Researchers measured LaSiAs3 (Pbca, Z = 8, diffraction) and found that its unit cell volume is 955.4 Å³, or 23.89 Å³ per atom.

When Ir3Zr (Cu3Au type, Pm-3m, 4 atoms per cell) is measured, the unit cell volume is 61.3 Å³, or 15.33 Å³ per atom.

Researchers measured ZnP2PbO7 (P21/c, 44 atoms per cell, diffraction) and found that its unit cell volume is 544.8 Å³, or 12.38 Å³ per atom.

When CsF (rock-salt, Fm-3m, 8 atoms per cell) is measured, the unit cell volume is 219.3 Å³, or 27.41 Å³ per atom.

Researchers measured Co3SnInS2 (shandite-type, R-3m, hexagonal axes, 21 atoms per cell, hexagonal setting, powder X-ray diffraction) and found that its unit cell volume is 329.2 Å³, or 15.68 Å³ per atom.

Researchers measured Re (hexagonal, P63/mmc, 2 atoms per cell) and found that its unit cell volume is 29.42 Å³, or 14.71 Å³ per atom.

When BaNdFe2O5 (P4/mmm, 9 atoms per cell, diffraction) is measured, the unit cell volume is 120.6 Å³, or 13.40 Å³ per atom.

Researchers measured TbInCu2 (Fm-3m, Z = 4, diffraction) and found that its unit cell volume is 289.6 Å³, or 18.10 Å³ per atom.

Researchers measured Rb2ThF6 (P-62m, Z = 1, diffraction) and found that its unit cell volume is 155.6 Å³, or 17.29 Å³ per atom.

When SmCd2 (P-3m1, 3 atoms per cell, diffraction) is measured, the unit cell volume is 74.24 Å³, or 24.75 Å³ per atom.

When HgBa2Ca3Cu4O10 (Hg-1234, tetragonal, P4/mmm, 20 atoms per cell) is measured, the unit cell volume is 282.3 Å³, or 14.12 Å³ per atom.

When Ba5(PO4)3Cl (alforsite, P63/m, 42 atoms per cell, natural mineral, about 20% of Ba replaced by Ca and Sr) is measured, the unit cell volume is 695.1 Å³, or 16.55 Å³ per atom.

When Na2SO4 (Fddd, Z = 8, diffraction) is measured, the unit cell volume is 709.5 Å³, or 12.67 Å³ per atom.

When NbB2 (C32, P6/mmm, 3 atoms per cell) is measured, the unit cell volume is 27.44 Å³, or 9.15 Å³ per atom.

Researchers measured SiO2 (α-quartz, P3121, 9 atoms per cell, polycrystal, natural mineral in ore, XRD Rietveld refinement) and found that its unit cell volume is 112.1 Å³, or 12.46 Å³ per atom.

When LaMgB5O10 (P21/c, Z = 4, diffraction) is measured, the unit cell volume is 638.9 Å³, or 9.40 Å³ per atom.